DFT results

r²SCAN + SOC run on In6S7 (P21/m), electrons (remark: The undoped crystal's own electrons and holes change the coefficient by 10 μV/K or more up to 10¹⁸ per cm³ at 600 K and up to 10¹⁹ at 900 K, and the second set's often at heavier doping and lower temperature too. Those values hang on the gap, and on giving electrons and holes the same relaxation time. r2SCAN usually makes a gap too narrow. HSE06 gives these bands a gap of 0.81 eV) finished: largest ratio of power factor to scattering time at room temperature with a thermopower of at least 100 μV/K in magnitude = 6.4 ×10¹⁰ W/(m K² s)
HSE12 run on LaNiO3 (R-3c) finished: DOS within ~0.4 eV of EF = 0.085 states/eV per atom, spin polarisation of the electronic states near the Fermi level = 100 %, largest atomic spin magnetic moment = 1.285 μB
r2SCAN run on KClF2 (R-3m, no. 166) (remark: without LO-TO splitting) finished: highest phonon wavenumber at q = 0 (without LO–TO splitting) = 462 cm-1
HSE06 run on MnS2 (R-3m, no. 166) finished: calculated band gap Eg = 0.3 eV [experiment: MnS2 (Pa-3): band gap = 2.0 eV (approximate value quoted from Zhou et al.)]